Simulation summary

As measured, V6O13 (monoclinic, C2/m) has a density of 3.9 g/cm³. r2SCAN+U predicts that V6O13 (space group Fmmm) has an energy above hull of 14 meV/atom, a states at Fermi level of 0.15 per eV per atom, an unenhanced Sommerfeld coefficient of 6.8 mJ/(mol K²) and a density of 3.95 g/cm³.

r²SCAN predicts that ScGaO3 (space group P63cm) has a vibrational entropy (50 K) of 2.0 J/(mol K), a vibrational entropy (100 K) of 14.0 J/(mol K), a vibrational entropy (200 K) of 48.0 J/(mol K), a vibrational entropy (298 K) of 81.0 J/(mol K), a vibrational entropy (600 K) of 155.0 J/(mol K) and a vibrational entropy (1000 K) of 215.5 J/(mol K).

PBEsol+DMFT predicts that ZrNb3C4 (space group Cmmm, #65) has an electronic heat capacity coefficient γ of 8.568 mJ/(mol K²).

r²SCAN predicts that La5IrAu2 (space group Pbam, #55) has an energy above hull of 16 meV/atom, a cohesive energy of 4.93 eV/atom, a states at Fermi level of 1.01 per eV per atom, an unenhanced Sommerfeld coefficient of 19.12 mJ/(mol K²), a density of 8.82 g/cm³ and a formation energy with spin-orbit coupling of -0.740 eV/atom.

r²SCAN predicts that ordered CaSe0.5S0.5 (space group R-3m, #166) has an isochoric heat capacity (50 K) of 11.2 J/(mol K), an isochoric heat capacity (100 K) of 30.2 J/(mol K), an isochoric heat capacity (200 K) of 43.4 J/(mol K), an isochoric heat capacity (298 K) of 46.8 J/(mol K), an isochoric heat capacity (600 K) of 49.0 J/(mol K) and an isochoric heat capacity (1000 K) of 49.6 J/(mol K).

PBEsol+DMFT gives WMoN (space group P4/nmm, #129) an electronic heat capacity coefficient γ of 2.979 mJ/(mol K²).

r²SCAN gives a-Co59Sc6B35 (at.%) (remark: a learned potential made the glass) a vibrational entropy at 300 K of 2.60 k_B per atom and a zero-point energy of 59.6 meV/atom.

Experiment gives SrNi2As2 (I4/mmm) a Sommerfeld coefficient of 8.7 mJ/(mol K²) (from 0.7 to 3 K, from the heat capacity, on a single crystal). PBEsol+DMFT gives SrNi2As2 (space group I4/mmm, #139) ((100) biaxial strain, ε = +1.5%) an electronic heat capacity coefficient γ of 7.210 mJ/(mol K²).

PBEsol+DMFT predicts that a CrIrCo2(001) slab (space group Cmcm, #63) (8.0 Å slab) has an electronic heat capacity coefficient γ of 26.572 mJ/(mol K²).

a learned potential, harmonic, at constant volume, without any electrons' part, on a structure that the potential relaxed and DFT didn't predicts that Sc5Ge3 (space group P6_3/mcm, #193) (element: Sc) has a harmonic heat capacity at 298 K by a learned potential of 185.6 J/(mol K).

PBEsol+DMFT gives Ta5VAg2 (space group P-4m2, #115) an electronic heat capacity coefficient γ of 60.216 mJ/(mol K²).

r²SCAN gives IrPd2Zn4 (space group I4/mmm, #139) an energy above hull of 26 meV/atom, a cohesive energy of 3.47 eV/atom, a states at Fermi level of 0.26 per eV per atom, an unenhanced Sommerfeld coefficient of 4.27 mJ/(mol K²), a density of 10.43 g/cm³ and a formation energy with spin-orbit coupling of -0.437 eV/atom.

PBEsol+DMFT predicts that Co3Ni3Al5Ge (space group Cmm2, #35) has an electronic heat capacity coefficient γ of 31.13 mJ/(mol K²).

PBEsol+DMFT gives Ca2Rh3In (space group R-3m, #166) an electronic heat capacity coefficient γ of 7.938 mJ/(mol K²).

r2SCAN+U gives ordered K0.5Li0.5MnSi2O6 (space group C2/m, #12) an isochoric heat capacity (50 K) of 21 J/(mol K), an isochoric heat capacity (100 K) of 61 J/(mol K), an isochoric heat capacity (200 K) of 126 J/(mol K), an isochoric heat capacity (298 K) of 165 J/(mol K), an isochoric heat capacity (600 K) of 218 J/(mol K) and an isochoric heat capacity (1000 K) of 237 J/(mol K).

r2SCAN+U predicts that Tl2MnCr3F12 (space group R-3m) has an energy above hull of 14 meV/atom, a states at Fermi level of 0.22 per eV per atom, an unenhanced Sommerfeld coefficient of 9.4 mJ/(mol K²), a density of 4.82 g/cm³ and a formation energy with spin-orbit coupling of -2.724 eV/atom.

r²SCAN gives SrFeRhP2 (space group I-4m2, #119) an energy above hull of 45 meV/atom, a cohesive energy of 4.64 eV/atom, a states at Fermi level of 0.82 per eV per atom, an unenhanced Sommerfeld coefficient of 9.70 mJ/(mol K²) and a density of 5.65 g/cm³.

r²SCAN gives Sr2HfO4 (space group P42/ncm) a vibrational entropy (50 K) of 15.4 J/(mol K), a vibrational entropy (100 K) of 53.9 J/(mol K), a vibrational entropy (200 K) of 125.3 J/(mol K), a vibrational entropy (298 K) of 179.9 J/(mol K), a vibrational entropy (600 K) of 290.5 J/(mol K) and a vibrational entropy (1000 K) of 376.6 J/(mol K).

r²SCAN gives HfNbRu2 (space group Pmma, #51) an energy above hull of 52 meV/atom, a cohesive energy of 6.88 eV/atom, a states at Fermi level of 0.71 per eV per atom, an unenhanced Sommerfeld coefficient of 6.72 mJ/(mol K²), a density of 12.06 g/cm³ and a formation energy with spin-orbit coupling of -0.540 eV/atom.

r²SCAN predicts that NiPd3Cu6 (space group P2_1/m, #11) has an energy above hull of 39 meV/atom, a cohesive energy of 4.09 eV/atom, a states at Fermi level of 0.30 per eV per atom, an unenhanced Sommerfeld coefficient of 7.1 mJ/(mol K²) and a density of 10.14 g/cm³.

r2SCAN+rVV10 gives LaAuBi (space group R-3m, #166) an energy above hull of 59 meV/atom, a cohesive energy of 4.45 eV/atom, a states at Fermi level of 0.26 per eV per atom, an unenhanced Sommerfeld coefficient of 1.86 mJ/(mol K²), a density of 10.42 g/cm³ and a formation energy with spin-orbit coupling of -0.908 eV/atom.

PBEsol+DMFT gives NiAl3 (space group P6_3/mmc, #194) (in the unit cell of IrAl3) an electronic heat capacity coefficient γ of 5.476 mJ/(mol K²).

r²SCAN gives CrNi3Pd12 (space group P4/mmm, #123) an energy above hull of 48 meV/atom, a cohesive energy of 4.17 eV/atom, a states at Fermi level of 1.31 per eV per atom, an unenhanced Sommerfeld coefficient of 49.3 mJ/(mol K²) and a density of 11.01 g/cm³.

r²SCAN predicts that BaCaCoN2 (space group C2/m, #12) has a vibrational entropy (50 K) of 13.5 J/(mol K), a vibrational entropy (100 K) of 41.5 J/(mol K), a vibrational entropy (200 K) of 93.5 J/(mol K), a vibrational entropy (298 K) of 133.0 J/(mol K), a vibrational entropy (600 K) of 213.0 J/(mol K) and a vibrational entropy (1000 K) of 274.5 J/(mol K).